Q: What does PET-OMat-S (machine-learned potential) give for Y2SSe2 [Immm]?
A: The E_f is -1.96 eV/atom.

Task: estimate the r2SCAN+rVV10 result for Tl2TiBr6 [P21/c].
Answer: E_f -1.21 eV/atom

Q: What does DFT-PBEsol give for Hf6CoS2 [P-62m]?
A: The E_f is -0.77 eV/atom.

Task: estimate the DFT-PBEsol result for TiGa4 [Im-3m].
Answer: E_f 0.01 eV/atom

Q: What does DFT (r2SCAN) give for Na3Tl2RuO6 [C2/m]?
A: The E_f is -1.27 eV/atom.

In experiments on La2Sb (I4/mmm), the formation enthalpy is -293.8 kJ/mol (300 K, direct-reaction isoperibol calorimetry).
Task: estimate the r2SCAN+SOC result for La2Sb [P4/nmm].
Answer: E_f -1.04 eV/atom

Q: What does r2SCAN+U give for LaCu3Mn4O12 [Im-3]?
A: The E_f is -1.85 eV/atom.

Q: What does hybrid DFT (HSE06) give for Ta2W5 [R-3m]?
A: The E_f is -0.11 eV/atom.

Task: estimate the DFT (r2SCAN) result for Ba2Rh3Ir2B4 [Fmmm].
Answer: E_f -0.56 eV/atom

Q: What does rev-vdW-DF2 give for spinel cadmium chromite?
A: The E_f is -1.86 eV/atom.

Q: What does r2SCAN+rVV10 give for lithium tetracyanoborate [P-43m]?
A: The E_f is -0.02 eV/atom.

Task: estimate the DFT (r2SCAN) result for U2ReGe10 [P4/mmm].
Answer: E_f -0.05 eV/atom

Q: What does DFT (r2SCAN) give for Mo7C3 [P63]?
A: The E_f is -0.09 eV/atom.

Task: estimate the DFT (r2SCAN) result for NaZnPOS3 [P1].
Answer: E_f -1.13 eV/atom

Task: estimate the DFT-PBEsol result for Cr4Fe [C2/m].
Answer: E_f 0.05 eV/atom

Q: What does DFT (r2SCAN) give for Ti8CN4 [P-4m2]?
A: The E_f is -1.44 eV/atom.

Task: estimate the DFT-PBEsol result for Ga4Al2NSb5 [Pm].
Answer: E_f 0.01 eV/atom

Q: What does r2SCAN+rVV10 give for LiPbI3 [P21/m]?
A: The E_f is -0.97 eV/atom.

Q: What does revTPSS give for BaRu2SiP [I4mm]?
A: The E_f is -0.76 eV/atom.

Task: estimate the LAK result for Sr2CaP2 [Cmc2_1].
Answer: E_f -1.24 eV/atom

Q: What does DFT (r2SCAN) give for K5Y2Si4O13F [P2_1/m]?
A: The E_f is -3.04 eV/atom.

Task: estimate the r2SCAN+rVV10 result for K2BeSnSe4 [I-4].
Answer: E_f -1.00 eV/atom

Q: What does DFT (r2SCAN) give for InSn3 [P2_1/m]?
A: The E_f is 0.16 eV/atom.

Task: estimate the r2SCAN+rVV10 result for Ti3FeN [Cmcm].
Answer: E_f -0.92 eV/atom

Q: What does r2SCAN+rVV10 give for Li8Cd4InSn2SbTe16 [Pm]?
A: The E_f is -0.61 eV/atom.

Q: What does DFT (r2SCAN) give for Ca3Ag4Ga4 [Immm] (spin polarization neglected)?
A: The E_f is -0.37 eV/atom.

Q: What does PET-OMat-S (machine-learned potential) give for Ti2Co3Sn2 [R3m]?
A: The E_f is -0.40 eV/atom.

In experiments on CaSiO3 (P-1), the formation enthalpy is -1635 kJ/mol, or -3.389 eV/atom (298 K, Kubaschewski's thermochemical tables).
Q: What does DFT (r2SCAN) give for cubic calcium metasilicate perovskite?
A: The E_f is -3.08 eV/atom.

Q: What does mBEEF give for Sc3Au2Cu [P4/mmm]?
A: The E_f is -0.78 eV/atom.

Task: estimate the r2SCAN+rVV10 result for MgPtBi [F-43m].
Answer: E_f -0.57 eV/atom

Q: What does DFT (r2SCAN) give for SrRuO5 [Cc]?
A: The E_f is -1.36 eV/atom.

Task: estimate the DFT (r2SCAN) result for PdPtAl [P6_3/mmc].
Answer: E_f -0.81 eV/atom